Laboratory data

formula	cell volume V (measured)
YIrSi (Pnma, 12 atoms per cell, Guinier powder X-ray diffraction)	211.9 Å³, or 17.66 Å³ per atom